{"formula": "Cu4 Ga1 La1", "sg": "#65", "xc": "DFT (r2SCAN)", "ΔEf [eV per atom]": -0.3}
{"formula": "CsNaAgBr3", "sg": "P21/m", "xc": "r2SCAN+rVV10", "ΔEf [eV per atom]": -1.4}
{"formula": "Be1 Sb2 Si1", "sg": "#39", "xc": "TM", "ΔEf [eV per atom]": 0.1}
{"formula": "CoAu2PdIn", "sg": "P3m1", "xc": "MACE-MPA-0 (machine-learned potential)", "ΔEf [eV per atom]": 0.1}
{"formula": "Al1 O4 V2", "sg": "#227", "xc": "DFT (r2SCAN)", "ΔEf [eV per atom]": -2.8}
{"formula": "La1 O1 Se1", "sg": "#164", "xc": "r2SCAN+rVV10", "ΔEf [eV per atom]": -2.6}
{"formula": "BaSr2O3", "sg": "Immm", "xc": "hybrid DFT (HSE06)", "ΔEf [eV per atom]": -2.7}
{"formula": "Sb2 Se1 Te2", "sg": "#160", "xc": "r2SCAN+rVV10", "ΔEf [eV per atom]": -0.2}
{"formula": "Ir2 La1 Ta2", "sg": "#139", "xc": "DFT (r2SCAN)", "ΔEf [eV per atom]": -0.7}
{"formula": "sodium fluoride", "sg": "#194", "xc": "r2SCANh", "ΔEf [eV per atom]": -2.9, "expt.": "NaF (rocksalt, Fm-3m): formation enthalpy -576.5 kJ/mol, or -2.988 eV/atom (298 K)"}
{"formula": "Co4 Mn3 Si1", "sg": "#139", "xc": "PET-OMat-S (machine-learned potential)", "ΔEf [eV per atom]": -0.3}
{"formula": "TiTaMoO6", "sg": "P-31c", "xc": "r2SCAN+U", "ΔEf [eV per atom]": -2.9}
{"formula": "sodium trisilicate", "sg": "#15", "xc": "DFT (r2SCAN)", "ΔEf [eV per atom]": -2.7}
{"formula": "TlAgMnSnCl6", "sg": "R3", "xc": "DFT-PBEsol", "ΔEf [eV per atom]": -0.9}
{"formula": "C54 titanium disilicide", "xc": "DFT (r2SCAN)", "ΔEf [eV per atom]": -0.5, "expt.": "formation enthalpy -160 kJ/mol (mass spectrometry)"}
{"formula": "ordered Hf0.5Ti0.5Sb0.5P0.5", "sg": "#187", "xc": "DFT (r2SCAN)", "ΔEf [eV per atom]": -1.1}
{"formula": "Ge2 La1 Ni1 Pd1", "sg": "#119", "xc": "DFT (r2SCAN)", "ΔEf [eV per atom]": -0.8}
{"formula": "AgIn2Au", "sg": "I4mm", "xc": "BEEF-vdW", "ΔEf [eV per atom]": -0.1}
{"formula": "Au1 Ba2 Bi1 Pd6", "sg": "#148", "xc": "DFT (r2SCAN)", "ΔEf [eV per atom]": -0.5}
{"formula": "Co5 Mo2 Ru1", "sg": "#38", "xc": "DFT (r2SCAN)", "remark": "doubtful: it includes the strain energy of another functional's geometry", "ΔEf [eV per atom]": 0.1}
{"formula": "Ca3Pd", "sg": "Cmcm", "xc": "DFT (r2SCAN)", "ΔEf [eV per atom]": -0.4}
{"formula": "Ba2CuTeO6", "sg": "C2/m", "xc": "DFT (r2SCAN)", "ΔEf [eV per atom]": -2.0}
{"formula": "Au4 Cd1 Hf1", "sg": "#12", "xc": "MACE-MPA-0 (machine-learned potential)", "ΔEf [eV per atom]": -0.4}
{"formula": "Ga1 O8 P2 Sr1", "sg": "#12", "xc": "LAK", "remark": "doubtful: it includes the strain energy of another functional's geometry", "ΔEf [eV per atom]": -2.5}
{"formula": "Pt3 Ta1", "sg": "#11", "xc": "DFT (r2SCAN)", "ΔEf [eV per atom]": -0.8}
{"formula": "As2 Ge2 S5", "sg": "#164", "xc": "revTPSS", "remark": "doubtful: it includes the strain energy of another functional's geometry", "ΔEf [eV per atom]": -0.1}
{"formula": "Ga1 Pd2 Pt1", "sg": "#123", "xc": "PET-MAD-S 1.6 (machine-learned potential)", "ΔEf [eV per atom]": -0.5}
{"formula": "Cl5 Cs3 Cu2", "sg": "#62", "xc": "r2SCAN+rVV10", "ΔEf [eV per atom]": -1.7}
{"formula": "CsZn4(BO3)3", "sg": "P2/c", "xc": "DFT (r2SCAN)", "ΔEf [eV per atom]": -2.1}
{"formula": "MgAgSb", "sg": "P63mc", "xc": "DFT (LDA)", "ΔEf [eV per atom]": -0.2}
{"formula": "Ba2 Ga1 Sn1", "sg": "#38", "xc": "DFT (r2SCAN)", "ΔEf [eV per atom]": -0.7}
{"formula": "Pr2Cu2GeSn", "sg": "P-6m2", "xc": "DFT (r2SCAN)", "ΔEf [eV per atom]": -0.7}